Computed values

Compound; Symmetry; Case; Method; Remark; Result; lab value
Al2NP; P-4m2; -2.4% uniaxial strain along [100]; M06-SX; -; theoretical band gap 0.0 eV; -
InGaP2S8; P222; -; r2SCAN+rVV10; elastically unstable; "elastic constant (C11) 67.7 GPa; elastic constant (C12) 0.0 GPa; elastic constant (C13) 7.4 GPa; elastic constant (C22) 64.6 GPa; elastic constant (C23) 5.7 GPa; elastic constant (C33) 10.6 GPa"; -
BaMgO2; No. 129; at 4 GPa; MACE-MPA-0 (machine-learned potential); -; volume 15 Å³ per atom; -
RhPtCu2; No. 123; neutral missing platinum atom (v_{Pt}), supercell size: 32 atoms; r2SCAN; -; density of states within about 0.4 eV of the Fermi level 1.282 states/eV per atom; -
Cu2Ag; No. 139; -; r2SCAN; -; volume 13 Å³ per atom; -
Na2TlFeO4; P2/m; -; r2SCAN+U; -; net moment 0.0 μB per atom; -
CaPdAu4; No. 216; -; r2SCAN; -; "elastic constant (C11) 152 GPa; elastic constant (C12) 96.8 GPa; elastic constant (C44) 47.7 GPa"; -
MnCo; No. 221; -; r2SCAN; -; "magnetisation 2.05 T; spin polarisation at Fermi level 85 %"; -
AuSb4Te7; No. 164; -; r2SCAN+rVV10; -; "band centre from the Fermi level (filled shells, Te 5s) -11.41 eV; electrons per atom (filled shells, Te 5p) 4.3; band centre from the Fermi level (filled shells, Te 5p) -2.99 eV"; -
Ge(TeO3)2; No. 14; interstitial tellurium (Te_{i}), in the growth environment that most promotes this defect; r2SCAN with HSE06 band edges; further charges may be stable; formation energy with Fermi level at valence band top (charge -2) 12.46 eV; -
Ba3ScIrO6; R-3c; -; r2SCAN; -; "hole mass (in the ab plane) 20 m_e; hole mass (along c) 1.2 m_e"; -
Pnna GeAsSe(001) on Fm-3m TmN(100); -; -; r2SCAN+rVV10 with HSE06 band edges; 4f levels left out; "valence offset (film less substrate) -1.43 eV; conduction offset (film less substrate) -0.0905 eV"; -
Mo2TeSe3; Pm; -; r2SCAN+rVV10; -; "mean Bader basin volume (Mo) 13.9 Å³; mean Bader basin volume (Te) 30.8 Å³; mean Bader basin volume (Se) 25.6 Å³"; -
trigonal SiO2(10-10)/orthorhombic SrSi6N8(010) stack; -; -; r2SCAN+rVV10; -; shortest distance across 1.64 Å; -
AgHg2InS4; No. 8; -; r2SCAN+rVV10; -; "mean Bader basin volume (Ag) 22.4 Å³; mean Bader basin volume (Hg) 24.9 Å³; mean Bader basin volume (In) 19.4 Å³; mean Bader basin volume (S) 26.9 Å³"; -
γ-brass Fe2Zn11; -; -; r2SCAN; -; "plasma frequency 3.70 eV; rms Fermi velocity 4.11 ×10⁵ m/s; resistivity times mean free path 28.0 ×10⁻¹⁶ Ω m²; spin polarisation of current 86 %"; -
Ho3CuGeS7; No. 173; for T = 300 K; r2SCAN; -; "lattice thermal conductivity within one 100 nm grain (a) 1.2 W/(m K); lattice thermal conductivity within one 100 nm grain (b) 1.2 W/(m K); lattice thermal conductivity within one 100 nm grain (c) 1.5 W/(m K)"; -
RhSeF; No. 12; -; r2SCAN+rVV10; -; "energy above hull 27 meV/atom; cohesive energy 4.25 eV/atom; density 6.66 g/cm³"; -
Ba5(BO3)3Br; No. 20; -; r2SCAN; -; "strongest infrared line 1175 cm-1; strongest infrared line's intensity 2979 km/mol; total infrared intensity 12244 km/mol; highest polar longitudinal frequency 1315 cm-1"; -
niobium diantimonide; No. 71; -; PBEsol; -; volume 24 Å³ per atom; NbSb2 (C2/m): volume = 22.35 Å³/atom (diffraction)
Rh2ZrSn; No. 139; -; r2SCAN; -; "plasma frequency 2.76 eV; rms Fermi velocity 3.98 ×10⁵ m/s; resistivity times mean free path 28.8 ×10⁻¹⁶ Ω m²; lowest plasma frequency 1.98 eV; highest plasma frequency 3.89 eV; resistivity times mean free path along best axis 17.4 ×10⁻¹⁶ Ω m²"; -
Ra2Ge; No. 62; -; r2SCAN; -; "sunlight absorbed by an opaque piece 51 %; daylight through a 10 nm film 25 %; width of hyperbolic range 0.00 eV; mean interband ε2 from 800 to 2500 nm 10"; -
YMg2Au2Zn2; No. 166; -; r2SCAN; -; "field gradient Vzz (Zn) 9.88 ×10²¹ V/m²; field gradient's asymmetry (Zn) 0.00; quadrupole coupling size (Zn) 29.1 MHz; highest NQR line (Zn) 8.74 MHz"; -
CaMg3SiN4(001) surface; No. 88; outermost layer Ca, subsurface N, from the bulk band edges; HSE06; -; surface electron affinity 0.1 eV; -